Computed values

Within HSE06, VCu3 (space group Pm-3m) (remark: without LO-TO splitting) is found to have a highest optical phonon frequency at Γ of 246 cm-1.
NiSi<sub>2</sub> (111)/1L-MoTe<sub>2</sub> was studied in r²SCAN+rVV10, where its unrelaxed separation energy per unit area equals 0.457 J m⁻², its interlayer distance equals 3.045 Å, its WF of the contact equals 4.491 eV and its vacuum-level shift ΔE<sub>vac</sub> upon sheet adsorption equals -0.210 eV.
amorphous silicon phosphorus boron aluminum oxide (Si<sub>0.64</sub>P<sub>0.2</sub>B<sub>0.09</sub>Al<sub>0.07</sub>O<sub>2.02</sub>) was studied in r²SCAN (remark: a learned potential made the glass), where its total dielectric constant (electronic + ionic) equals 4.178.
K<sub>2</sub>Cu<sub>2</sub>NiF<sub>6</sub> (space group C2/m, No. 12) was studied in r²SCAN+U, where its E<sub>form</sub> equals -2.1 eV/atom.
A (10-10)-oriented surface of MgHfN<sub>2</sub> (space group R-3m, No. 166) (thickness t = 3.7 Å) was studied in PBEsol, where its average nearest-neighbor distance ⟨d<sub>NN</sub>⟩ equals 2.029 Å, its separation of the film's two opposite outermost atomic planes equals 3.379 Å and its minimum distance between any two atoms equals 1.998 Å.
Within r²SCAN, the (001) surface of MgCd (space group Pmma) (ending in Cd over Mg) is found to have a work function of 4.0 eV.
NaEr(SO<sub>4</sub>)<sub>2</sub> (space group P2<sub>1</sub>/m, No. 11) was studied in r²SCAN, where its average Bader charge of Na equals 0.91 e, its average Bader charge of Er equals 2.34 e, its average Bader charge of S equals 4.10 e and its average Bader charge of O equals -1.43 e.
B2NAs (space group P-4m2) (+0.8% uniaxial strain along [001]) was studied in HSE06, where its theoretical energy gap equals 0.7 eV.
V<sub>2</sub>CrMn<sub>3</sub> (space group P4/mmm, No. 123) was studied in r²SCAN, where its log-log slope of magnetic moment versus volume equals 1.17 and its incompressibility K equals 93.4 GPa.
Se<sub>Cl</sub> in LiNb<sub>6</sub>Cl<sub>19</sub> (space group Pmma, No. 51) (on the 4j site with fractional coordinates 0.15, 0.5, 0.93) was studied in HSE06, where its acceptor ionization energy (-/0) equals 1.17 eV and its (-/0) acceptor level below the conduction band equals 0.51 eV.
P63/mmc Mg(0001) on I4/mmm TiGa3(001) was studied in r²SCAN+rVV10, where its work of separation equals 2.04 J m⁻², its shortest film–substrate distance equals 2.76 Å and its contact potential V<sub>c</sub> equals -0.497 eV.
BaCaPd<sub>8</sub>B<sub>2</sub> (space group P6/mmm, No. 191) was studied in r²SCAN, where its Drude plasma frequency equals 3.39 eV, its square root of the mean-square Fermi velocity equals 4.86 ×10⁵ m/s, its interconnect figure of merit ρλ equals 22.6 ×10⁻¹⁶ Ω m², its ħω_p,min equals 3.03 eV, its maximum plasma energy ħω_p equals 4.03 eV and its ρλ product along the best axis equals 16.7 ×10⁻¹⁶ Ω m².
Within r²SCAN, ScFeIr (space group Imma) is found to have an absorption cross section per unit volume of a small sphere in water from 400 to 700 nm of 13 μm²/μm³ and an absorption cross section per unit volume of a small sphere in water from 700 to 1350 nm of 4.6 μm²/μm³.
Sc2GeSe (space group R-3m) was studied in r²SCAN, where its electrical resistivity along the a axis at room temperature equals 24 micro-ohm cm and its electrical resistivity along the c axis at room temperature equals 27 micro-ohm cm.
V<sub>2</sub>RuPt (space group Pmmm, No. 47) (periodic 2/2 multilayer) was studied in r²SCAN, where its density of states N(E) averaged over approximately E<sub>F</sub> ± 0.4 eV equals 1.059 states/eV per atom.
SrRhCuAs<sub>2</sub> (space group I-4m2, No. 119) was studied in r²SCAN, where its interband contribution to ε<sub>2</sub> at 0.5 eV equals 55, its interband contribution to ε<sub>2</sub> at 0.75 eV equals 38, its interband contribution to ε<sub>2</sub> at 1 eV equals 23, its interband contribution to ε<sub>2</sub> at 1.25 eV equals 26, its interband contribution to ε<sub>2</sub> at 1.5 eV equals 14 and its interband contribution to ε<sub>2</sub> at 2 eV equals 7.7.
Within r²SCAN, Tb2GeB2O8 (space group Pbcn) is found to have an atomic volume of 10 A^3/atom. When it is measured, the volume is 10.60 Å³/atom (293 K, diffraction).
Within HSE12s, Ta3In (space group P4/mmm) is found to have a C<sub>13</sub> of 123.3 GPa, a C<sub>33</sub> of 241.1 GPa, a C<sub>44</sub> of 107.6 GPa, a Poisson's ratio (Voigt–Reuss–Hill average) of 0.286, a polycrystalline longitudinal elastic wave velocity v<sub>l</sub> of 4.443 km/s and an aggregate shear-wave velocity V<sub>S</sub> of 2.433 km/s.
Within r²SCAN, Pt6GaSn (space group P4/mmm) is found to have a maximum ρλ over the transport axes of 23.1 ×10⁻¹⁶ Ω m².
rhombohedral InGaAl3N5 (space group R3m, no. 160) (+1.5% equibiaxial strain in (0001)) was studied in mBJ, where its theoretical smallest direct gap equals 2.188 eV.
Within r²SCAN, Ag<sub>6</sub>IrF<sub>12</sub> (space group R-3, No. 148) is found to have a maximum ρλ over the transport axes of 151 ×10⁻¹⁶ Ω m² and a spin polarization of the current of -100 %.
Within PET-OMat-S (machine-learned potential), Pd<sub>2</sub>Ge<sub>2</sub>SeS (space group P2<sub>1</sub>, No. 4) is found to have an E<sub>form</sub> of -0.4 eV/atom.
Within HSE06, Ba2NiThO6 (space group P63/mmc) is found to have a theoretical energy gap of 3.2 eV.
Within r²SCAN+U+rVV10, CaPbMnCl<sub>6</sub> (space group P-31c, No. 163) is found to have an average second-order on-site IFC of Ca atoms of 99 N/m, an average second-order on-site IFC of Pb atoms of 65 N/m, an average second-order on-site IFC of Mn atoms of 83 N/m and an average second-order on-site IFC of Cl atoms of 55 N/m.
Within PBEsol, AgGaClBr<sub>3</sub> (space group P1, No. 1) is found to have a Debye temperature from elastic constants of 99.12 K.
ZrTiRu (space group Cmcm, No. 63) was studied in r²SCAN, where its theoretical energy gap equals 0.0 eV.
Vacancy-mediated In diffusion on the Ca sublattice in CaF<sub>2</sub> (fluorite-type, singly negative) was studied in HSE06 (remark: this method missed its lab check), where its migration energy for three-dimensional diffusion equals 2.29 eV.
Within vdW-DF2, orthorhombic LuFeO<sub>3</sub> (remark: in its own antiferromagnetic order) is found to have a magnetic moment per atom of 0.0 μB per atom. Experimentally, it has a saturation moment per atom of 0.0108 μB (orthoferrite, in a saturating field, weak ferromagnetic moment of canted antiferromagnet).
W<sub>2</sub>VS<sub>3</sub>Se<sub>3</sub> (space group Cm, No. 8) was studied in r²SCAN+D3(BJ), where its density equals 7.355 g/cm3, its average nearest-neighbor distance ⟨d<sub>NN</sub>⟩ equals 2.414 Å, its lattice parameter a equals 16.83 Å, its b equals 3.242 Å, its lattice constant c equals 6.540 Å and its lattice parameter β (conventional cell) equals 107.9 deg.
C<sub>16</sub>H<sub>18</sub>Cl<sub>2</sub>O<sub>2</sub>Sn (space group P-1, No. 2) was studied in r²SCAN+rVV10, where its theoretical energy gap equals 3.5 eV.
Ni<sub>2</sub>RhCu<sub>5</sub> (space group Pbam, No. 55) was studied in r²SCAN, where its CIELAB lightness L* equals 83, its colour parameter a* equals 1, its colour coordinate b* equals 2 and its CIELAB chroma equals 3.
Within HSE06+SOC, p-type transport in CaB<sub>2</sub>C<sub>2</sub> (space group I4/mcm, No. 140) is found to have a thermoelectric power at 900 K and a carrier density of 1e+18 cm⁻³ of 563 μV K⁻¹, a thermoelectric power at 900 K and a carrier density of 1e+19 cm⁻³ of 530 μV K⁻¹, a thermoelectric power at 900 K and a carrier density of 1e+20 cm⁻³ of 337 μV K⁻¹ and a thermoelectric power at 900 K and a carrier density of 1e+21 cm⁻³ of 164 μV K⁻¹.